First-principles data

| compound | symmetry | measured | functional | remark | result |
|---|---|---|---|---|---|
| MnCr2WO8 | Immm | - | r²SCAN+U | - | cell volume per atom 10 Å3/atom |
| VMoN2 | P-6m2 | - | PBE | - | E_f -0.8 eV/atom |
| Sb2AlP3 | I-4m2 | - | PET-OMat-S (machine-learned potential) | - | lowest zone-center optical phonon frequency (negative if imaginary) 21.29 1/cm |
| KNiCl3 | P63/mmc | - | r²SCAN+rVV10 | - | crystal density 2.94 g/cc; energy above the lowest-energy combination of other phases -12 meV per atom; E_coh 3.56 eV/atom |
| Rb3(CO3)F | R-3c | volume 18.92 Å³/atom (diffraction) | PBE | - | cell volume per atom 20 Å3/atom |
| CsPd2Br6Cl3 | P-6m2 | - | r²SCAN+rVV10 | - | E_f -0.6 eV/atom |
| LiAuF6 | R-3 | - | r2SCAN | - | crystal density 5.44 g/cc; energy above the lowest-energy combination of other phases -121 meV per atom; E_coh 2.92 eV/atom |
| Au3TeI | R3m | - | HSE06 | - | theoretical energy gap 3.3 eV |
| KNa4I4Cl | I4/m | - | r²SCAN+rVV10 | without LO-TO splitting | top zone-centre optical mode 168 1/cm |
| ThOs2B2 | I4/mmm | - | r2SCAN | - | net magnetic moment μ 0.0 Bohr magnetons per atom |
| Na2In2SeS3 | Cm | - | PET-OMAD-S (machine-learned potential) | - | bulk elastic modulus 47 GPa |
| BaPdTe2 | Cmcm | - | optB86b-vdW | - | cell volume per atom 33 Å3/atom |